Calculations on chalcopyrite ZnGeP2 (I-42d) (temperature: 300) with Boltzmann equation in r2SCAN yield a mean lattice thermal conductivity in r2SCAN at 300 K of 41.3 W/(m K), a lattice thermal conductivity in its worst direction at 300 K by the Boltzmann equation in r2SCAN of 41.28 W/(m K), a ratio of the best direction's lattice thermal conductivity to the worst's at 300 K by the Boltzmann equation in r2SCAN of 1.00, a mean width of the phonons, as a share of their frequency, at 300 K by the Boltzmann equation in r2SCAN of 0.72 % and a share of the lattice thermal conductivity that is tunnelling between modes at 300 K by the Boltzmann equation in r2SCAN of 0.50 %. In the lab, it shows a thermal conductivity of 36 W/(m K) (chalcopyrite, single crystal).
With r2SCAN, we obtain for InMoO4F (C2/m) an energy above hull of 11 meV/atom, a cohesive energy of 5.07 eV/atom and a density of 4.09 g/cm³.
With r2SCAN+rVV10 shifted to the HSE06 gap, we obtain for orthorhombic BiCa₂EuNa₃Sb₂ (Amm2, no. 38) a refractive index at long wavelengths of 2.91, an electronic permittivity of 8.46, a refractive index at 589 nm of 3.16, a birefringence at long wavelengths of 0.064, a birefringence at 589 nm of 0.098 and an onset of direct absorption at 1 per μm of 1.12 eV.
Calculations on orthorhombic BaGa₃Sr (Cmcm, no. 63) with r2SCAN yield a mean Bader basin volume (Ba) of 34.2 Å³, a mean Bader basin volume (Sr) of 21.3 Å³ and a mean Bader basin volume (Ga) of 31.2 Å³.
Calculations on Ba3FeSbO7 (I4mm) with r2SCAN+U yield a vibrational free energy (50 K) of 52 meV/atom, a vibrational free energy (100 K) of 50 meV/atom, a vibrational free energy (200 K) of 38 meV/atom, a vibrational free energy (298 K) of 17 meV/atom, a vibrational free energy (600 K) of -87 meV/atom and a vibrational free energy (1000 K) of -281 meV/atom.
Calculations on tetragonal Mn₂O₇RaY₂ (I4/mmm, no. 139) with r2SCAN+U yield a sizes of spin moments (with spin-orbit coupling, Mn) of 3.48 μB and a net spin moment (with spin-orbit coupling) of 8.00 μB per formula unit.
Calculations on orthorhombic AsCaSbSrZn (Cmc2₁, no. 36) with r2SCAN+rVV10 yield an electron effective mass of 0.62 m_e.
With PBEsol, we obtain for trigonal C₂Mg₂TaTi₃ (P3m1, no. 156) (remark: without LO-TO splitting) a highest zone-center phonon of 671 cm-1.
With r2SCAN+rVV10 and r2SCAN, we obtain for Sb2TeS2 (R3m) a largest shear thickness coupling k2 of 13.2 %, a largest clamped film e31f of 6.25 C/m² and a largest harvesting figure of 12.7 GPa.
Calculations on orthorhombic As₄Ca₃ (Fdd2, no. 43) with r2SCAN+rVV10 (remark: without LO-TO splitting) yield a highest zone-center phonon of 249 cm-1.
With rVV10, we obtain for orthorhombic CrIrTe (Cmcm, no. 63) (sheared by +3.6% between the [010] and [001] axes) a lowest optical phonon at the zone centre (negative if imaginary) of 71.90 cm⁻¹.
With r2SCAN, we obtain for trigonal Ge₂N₅Nb₂ (P3̄m1, no. 164) a volume of 11.8 Å³/atom.
Calculations on trigonal ordered Ga₀.₂₅In₀.₇₅As (P3̄m1, no. 164) (sheared by +4.5% between the [11̄00] and [0001] axes) with r2SCAN+D3(BJ) (remark: doubtful) yield a density of states within about 0.2 eV of the Fermi level of 0.360 states/eV per atom.
With r2SCAN+rVV10, we obtain for monoclinic AsISe (P2₁/c, no. 14) (T = 600 K) a cubic forces at classical thermal displacements percent of harmonic of 25, a four phonon percent of heat carrying phonons scattering of 17 and a tunnelling percent of conductivity of 17.
Calculations on orthorhombic AlBi₂LiRb₂ (Ibam, no. 72) with r2SCAN + spin-orbit coupling (remark: The undoped crystal's own electrons and holes change the coefficient by 10 μV/K or more up to 10¹⁸ per cm³ at 600 K and up to 10¹⁹ at 900 K, and the second set's often at heavier doping and lower temperature too. Those values hang on the gap, and on giving electrons and holes the same relaxation time. r2SCAN usually makes a gap too narrow. HSE06 gives these bands a gap of 0.55 eV) yield a undoped Seebeck coefficient with scattering by density of states (300 K) of -899 μV/K, a undoped Seebeck coefficient with scattering by density of states (600 K) of -446 μV/K and a undoped Seebeck coefficient with scattering by density of states (900 K) of -253 μV/K.
With PET-OMat-S (machine-learned potential), we obtain for monoclinic Cd₃Cl₃Sb (Pm, no. 6) a volume of 36.8 Å³/atom.
With r2SCAN, we obtain for La2Al2Si (Cmcm) a volume of 25.6 Å³/atom.
With r2SCAN, we obtain for monoclinic Cr₂Sb₃ (C2/m, no. 12) a volume of 23.2 Å³/atom.
Calculations on triclinic Ba₈In₃ (P1̄, no. 2) with r2SCAN yield a formation energy of -0.38 eV/atom.
With SevenNet-0 (machine-learned potential), we obtain for rock-salt AsIn a volume of 23.8 Å³/atom. When AsIn (F-43m) is measured, the volume is 27.79 Å³/atom (diffraction).
Calculations on orthorhombic CoF₃Na (Cmcm, no. 63) with r2SCAN+U yield a largest spin moment within a sphere of 2.64 μB, a mean spin splitting in the top 1 eV of filled states of 0.001 eV, a mean spin splitting in the bottom 1 eV of empty states of 0.001 eV and a best other order less best altermagnet of 0.1 meV per magnetic atom. In experiments on CoF3Na (Pnma), the ordered moment is 2.89 μB (for Co, 4 K, powder neutron diffraction).
Calculations on orthorhombic Dy₃InS₆ (Pnnm, no. 58) with r2SCAN shifted to the HSE06 gap yield a refractive index at 589 nm (along a) of 2.83, a refractive index at 589 nm (along b) of 2.97 and a refractive index at 589 nm (along c) of 2.86.
With MACE-MPA-0 (machine-learned potential), we obtain for monoclinic AlAu₆Y₂ (C2/m, no. 12) a shear modulus (Hill average) of 15.14 GPa, a Young's modulus (Hill average) of 43.16 GPa, a Poisson's ratio (Hill average) of 0.425, a longitudinal speed of sound in a polycrystal of 3.052 km/s, a transverse speed of sound in a polycrystal of 1.104 km/s and an elastic Debye temperature of 136.2 K.
Calculations on tetragonal AuCSc₂Ti (P4/mmm, no. 123) (4 GPa) with r2SCAN+rVV10 yield a calculated band gap of 0.00 eV.
Calculations on trigonal LuTe₂ (P3̄m1, no. 164) with r2SCAN+D4 yield a magnetic moment of 0.00 μB/atom.
Calculations on MgNb2Ni9 (P4/mmm) with r2SCAN yield an interband ε2 (3 eV) of 22 and an interband ε2 (5 eV) of 6.7.
With r2SCAN+U, we obtain for triclinic Fe₁₄O₁₅ (P1̄, no. 2) a shear modulus of 67.6 GPa, a Young's modulus of 179 GPa, a Poisson ratio of 0.32, a density of 5.65 g/cm³, a hydrostatic bulk modulus of 170 GPa and a universal anisotropy index of 0.12.
With r2SCAN+rVV10, we obtain for Sb₂Se₃(100) (Pnma) covered by Rh(111) (Fm3̄m) a shortest distance across of 2.34 Å and an interface dipole of 0.15 eV.
Calculations on triclinic KLi₃S₄Si (P1̄, no. 2) with r2SCAN yield a mean Bader charge (K) of 0.84 e, a mean Bader charge (Li) of 0.89 e, a mean Bader charge (Si) of 2.71 e and a mean Bader charge (S) of -1.55 e.
Calculations on hexagonal AlAu₆Ga₂ (P6̄2m, no. 189) with r2SCAN yield a resistivity times mean free path along worst axis of 12.4 ×10⁻¹⁶ Ω m².
Calculations on monoclinic KPSe₅Ti (C2/m, no. 12) with perturbation theory (r2SCAN) yield an electronic permittivity, as AMSET was given it of 6.7.
Calculations on monoclinic Al₂CuISe₃ (Cm, no. 8) with r2SCAN+D3(BJ) yield a mean electronic relative permittivity of 5.791 and a long-wavelength refractive index (mean over directions) of 2.406.